Simulation summary

We ran DFT-r2SCAN on FePd3Pt4 (C2/m) and found that its energy above hull is 27 meV/atom, its cohesive energy is 5.11 eV/atom, its states at Fermi level is 0.85 per eV per atom, its unenhanced Sommerfeld coefficient is 15.92 mJ/(mol K²), its density is 16.13 g/cm³ and its formation energy with spin-orbit coupling is -0.144 eV/atom.
We ran DFT-r2SCAN on Dy5Rh2O12 (C2/m) and found that its energy above hull is 0.0 meV/atom, its states at Fermi level is 0.25 per eV per atom, its unenhanced Sommerfeld coefficient is 11.2 mJ/(mol K²), its density is 8.12 g/cm³ and its net moment without 4f moments is 3 μB per formula unit.
We ran DFT-r2SCAN on Ga2MnTi6 (P-62m) and found that its energy above hull is 47 meV/atom, its cohesive energy is 4.40 eV/atom, its states at Fermi level is 0.92 per eV per atom, its unenhanced Sommerfeld coefficient is 19.62 mJ/(mol K²) and its density is 5.49 g/cm³.
We ran PBEsol+DMFT on NiPd3Pt3Sn (Amm2) and found that its electronic heat capacity coefficient γ is 27.896 mJ/(mol K²).
We ran DFT-r2SCAN on Ca3Ga7Ir4 (C2/m) and found that its energy above hull is 81 meV/atom, its cohesive energy is 4.50 eV/atom, its states at Fermi level is 0.39 per eV per atom, its unenhanced Sommerfeld coefficient is 13.0 mJ/(mol K²), its density is 8.94 g/cm³ and its formation energy with spin-orbit coupling is -0.580 eV/atom.
When AlNbV (Imma) is calculated with PBEsol+DMFT, the electronic heat capacity coefficient γ is 8.541 mJ/(mol K²).
When CsTe8Ti5 (C2/m) is calculated with r²SCAN+rVV10, the energy above hull is 5 meV/atom, the cohesive energy is 4.20 eV/atom, the states at Fermi level is 0.38 per eV per atom, the unenhanced Sommerfeld coefficient is 12.5 mJ/(mol K²), the density is 6.00 g/cm³ and the formation energy with spin-orbit coupling is -0.946 eV/atom.
We ran r²SCAN+rVV10 on BiZn (P63/mmc) and found that its energy above hull is 127 meV/atom, its cohesive energy is 1.99 eV/atom, its states at Fermi level is 0.33 per eV per atom, its unenhanced Sommerfeld coefficient is 1.56 mJ/(mol K²), its density is 9.50 g/cm³ and its formation energy with spin-orbit coupling is 0.134 eV/atom.
We ran r²SCAN+U on MnO5Ti2 (Cmcm) and found that its vibrational entropy (50 K) is 5.6 J/(mol K), its vibrational entropy (100 K) is 29.6 J/(mol K), its vibrational entropy (200 K) is 89.6 J/(mol K), its vibrational entropy (298 K) is 143.2 J/(mol K), its vibrational entropy (600 K) is 262.4 J/(mol K) and its vibrational entropy (1000 K) is 359.2 J/(mol K).
We ran r²SCAN+rVV10 on a-Si0.71Al0.29O0.397N0.972 (remark: a learned potential made the glass) and found that its vibrational entropy at 300 K is 1.34 k_B per atom and its zero-point energy is 106 meV/atom.
When Zr2RhAu3 (P4mm) is calculated with DFT-r2SCAN, the energy above hull is 0.0 meV/atom, the cohesive energy is 5.23 eV/atom, the states at Fermi level is 0.52 per eV per atom, the unenhanced Sommerfeld coefficient is 7.38 mJ/(mol K²), the density is 13.37 g/cm³ and the formation energy with spin-orbit coupling is -0.736 eV/atom.
We ran PBEsol+DMFT on NbP (Pnma) and found that its electronic heat capacity coefficient γ is 1.852 mJ/(mol K²). Experiment gives NbP (I41md) a Sommerfeld coefficient of 0.15 mJ/(mol K²) (below 10 K, from the heat capacity, on a single crystal).